formula & space group & system & method & remark & result & observed \\
\hline
InGaS3 & P61 & (11-20) surface & r2SCAN+rVV10 & - & surface ionisation energy 6.42 eV & - \\
Pb$_3$Sc$_5$ & P6$_3$/mcm & - & BLYP & - & unit-cell parameter a 8.653 Å; unit-cell edge length c 6.312 Å & a = 8.467, c = 6.158 Å (diffraction) \\
MnCa$_2$SbO$_6$ & P2$_1$/m & - & r2SCAN+U & - & bulk-to-shear modulus ratio 1.88; longitudinal speed of sound 7.22 km/s; shear-wave speed c$_s$ 4.02 km/s; Debye sound velocity v$_D$ 4.48 km/s; Θ$_D$ 586 K; minimum phonon thermal conductivity 1.6 W/(m·K) & - \\
Al (100)/TeO$_2$ (100) interface & - & - & r2SCAN+rVV10 & this method failed a lab check: work of separation & work of separation 2.51 J m-2 & - \\
Zn2P2S6 & C2/m & N on S's site, site 8j at 0.25 0.33 0.25, in the growth that favours it most & r2SCAN+rVV10 with HSE06 band edges & further charges may be stable & defect formation energy at the valence band maximum (q = +1) 2.29 eV; defect formation energy at the valence band maximum (q = -1) 3.33 eV & - \\
RbCu$_2$(SO$_4$)$_2$(OH)·H$_2$O & Cm & - & r2SCAN shifted to the HSE06 gap & - & direct absorption edge (α = 1 μm⁻¹) 4.14 eV; calculated absorption threshold measured from the band-gap energy 0.01 eV; direct absorption edge (α = 10 μm⁻¹) 4.18 eV; optical absorption coefficient for vertical transitions at a wavelength of 589 nm 0.00 per μm; theoretical maximum power conversion efficiency of a 0.5 μm thick solar cell from direct absorption 0.0 % & - \\
ordered BaIn$_{0.5}$Al$_{3.5}$ & P-4m2 & - & r2SCAN & - & g(E$_F$) 0.22 per eV per atom & - \\
RhFeCa$_2$O$_6$ & P-1 & - & r2SCAN+U & - & stiffness matrix element C$_{45}$ 9.6 GPa; stiffness matrix element C$_{46}$ 9.6 GPa; stiffness matrix element C$_{56}$ 7.9 GPa & - \\